zinc-blende carborundum, Sb_Si defect, optimal growth conditions for forming the defect
functional: r²SCAN with HSE06 band edges
remark: further charges may be stable
charge-state +1 formation energy (E_F at the VB maximum): 1.43 eV
charge-state 0 formation energy (E_F at the VB maximum): 3.61 eV

K2CdCr2O8·2H2O (P-1)
functional: r²SCAN
stiffness coefficient c44: 17.3 GPa
stiffness coefficient c55: 11.2 GPa
stiffness coefficient c66: 23.3 GPa
stiffness coefficient c14: 8.7 GPa
stiffness coefficient c15: 0.4 GPa
stiffness coefficient c16: -4.8 GPa

RbLuCdTe3 (Cmcm)
functional: r²SCAN+rVV10
occupied Cd 4d band centre relative to the VBM: -8.65 eV
tellurium 5s occupation number per atom: 1.8
occupied Te 5s band centre relative to the VBM: -10.60 eV
tellurium 5p occupation number per atom: 4.8
occupied Te 5p band centre relative to the VBM: -1.98 eV

W3Ir (Pm-3n), using the Cr3Ir cell parameters
functional: PBEsol
softest optical mode frequency at q = 0 (negative if unstable): 135.2 cm^-1

LuIr3B2 (P6/mmm)
functional: r²SCAN
DOS at E_F: 0.28 per eV per atom

RbKTcBr6 (P-31c)
functional: r²SCAN+rVV10 shifted to the HSE06 gap
refractive index at 589 nm (E ⊥ c): 2.02
refractive index along the c axis at 589 nm: 2.07

LaRhAg (Pmma)
functional: r²SCAN
R at λ = 450 nm: 49 %
R at λ = 550 nm: 54 %
R at λ = 633 nm: 54 %
R at λ = 650 nm: 55 %

Ga3AlN4 (Cm)
functional: HSE06
ε_inf: 4.86
refractive index: 2.20
optical birefringence: 0.033
reflectivity below the band gap: 0.141
electronic polarisability: 12.0 Å³ per formula unit

C4H9PO4Se (Pc)
functional: r²SCAN+D3(BJ)
computed energy gap: 4.06 eV

Na2CaPbF6 (R3)
functional: r²SCAN
Na–F nearest-neighbor distance: 2.22 Å
Ca–F nearest-neighbor distance: 2.27 Å
Pb–F nearest-neighbor distance: 2.45 Å

InBiSb2O6 (Pc)
functional: PBEsol
remark: doubtful: the cell and its end members may not have kept one structure
ΔE_mix vs. Pna21 BiSbO3 and Pna21 InSbO3: 20.06 meV atom⁻¹

luzonite-type InGa3As4, holes
functional: HSE06+SOC
Seebeck coefficient (1e+18 cm⁻³ doping, 900 K): 602 μV K⁻¹
Seebeck coefficient (1e+19 cm⁻³ doping, 900 K): 422 μV K⁻¹
Seebeck coefficient (1e+20 cm⁻³ doping, 900 K): 237 μV K⁻¹
Seebeck coefficient (1e+21 cm⁻³ doping, 900 K): 100 μV K⁻¹

Imm2 Cu2SnTe3(121) on C2/c Nb2O5(100)
functional: r²SCAN+rVV10
minimum distance across the interface d_min: 2.12 Å
potential step due to the interface dipole: -0.08 eV

Sr2CrO2Cl2 (I4/mmm)
functional: SevenNet-l3i5 (machine-learned potential)
remark: not the ground state
softest optical mode frequency at q = 0 (negative if unstable): 78.58 cm^-1

hexagonal perovskite BaLa4Ti4O15
functional: HSE06
computed minimum direct energy gap: 4.23 eV
computed band gap including spin-orbit coupling: 4.20 eV
experiment: band gap 3.85 eV (powder, diffuse reflectance onset)

Ta3Nb6Pt (P21/m)
functional: r²SCAN
average volume per atom: 17.7 Å³/atom

Ag(111) deposited on ruthenium diboride-structured RuB2(110)
functional: r²SCAN+rVV10
W_sep: 2.47 J/m^2
adhesion work (no more than twice the surface energy of the metal): 2.47 J/m^2
θ_c: 7 degrees
interface spacing: 2.05 Å

Ba3Sr5Sn16 (Pm)
functional: vdW-DF-C09
remark: doubtful: it includes the strain energy of another functional's geometry
formation energy: -0.63 eV/atom

Ni3PdAl4 (P4/mmm)
functional: r²SCAN
formation energy: -0.71 eV/atom

Ta8NbW2 (C2/m)
functional: r²SCAN
(ρλ)_max (worst transport axis): 8.33 ×10⁻¹⁶ Ω m²

KSbP2O8 (R-3), As_O defect (4-fold site), substituted fraction x = 1/32
functional: PBEsol
net μ_spin per cell: 1 Bohr magnetons
largest local spin magnetic moment μ_spin: 0.342 Bohr magnetons

CuZr2S4 (Fd-3m), (110) surface, top layer half a layer of ZrS2, then CuZrS2
functional: r²SCAN
displacement of surface zirconium atoms away from the middle of the slab: -0.39 Å

GdSiBO5 (P21/c)
functional: r²SCAN
remark: the magnetic order is undecided
net magnetic moment μ: 0.00 Bohr magnetons per atom

Ca21HgSn6Te28 (R-3), (0001) surface
functional: r²SCAN
E_surf: 0.30 J/m^2